Simulation summary

[r²SCAN] rock-salt ScN (space group Fm-3m): bulk elastic modulus = 213 GPa; vs experiment: bulk modulus 221 GPa (powder, synchrotron XRD in a diamond anvil cell to 53.9 GPa)